* C13H13ClO5 [C2]: r2SCAN+rVV10 energy above hull 221 meV/atom, cohesive energy 4.92 eV/atom, density 1.55 g/cm³
* ordered Rb0.5K1.5O [P-4m2, no. 115]: r2SCAN electron density of states mass 0.40 m_e, effective density of conduction states at 300 K 6.4e+18 per cm³, distance to the next conduction band 1.13 eV, hole mass 4.9 m_e, hole density of states mass 5.1 m_e, effective density of valence states at 300 K 2.9e+20 per cm³
* LiNGeO [R-3, no. 148]: HSE06 calculated smallest direct gap 2.998 eV
* Na2LiGdI6 [C2]: r2SCAN+rVV10 shifted to the HSE06 gap refractive index at long wavelengths 1.90, electronic permittivity 3.60, refractive index at 589 nm 1.95, birefringence at long wavelengths 0.015, birefringence at 589 nm 0.018, Abbe number 26
* 8H-ZnS [P63mc, no. 186]: Stillinger-Weber (force field) lowest optical phonon at the zone centre (negative if imaginary) 29.54 cm⁻¹
* S [Cmme], at 0.5 GPa: HSE06+D3 lowest optical phonon at the zone centre (negative if imaginary) 37.16 cm⁻¹
* Nb3VRu [C2/m, no. 12]: r2SCAN unscreened plasma energy of free electrons 5.12 eV, least unscreened plasma energy over polarisations 4.34 eV, lowest plasmon 10.93 eV, plasmonic quality −ε1/ε2 at 633 nm 0.20, sunlight absorbed by an opaque piece 33 %, daylight through a 10 nm film 14 %
* Ni2Si [P-62m, no. 189]: r2SCAN volume 11 Å³ per atom; vs lab value: Ni2Si (P63/mmc): volume = 10.22 Å³/atom (diffraction)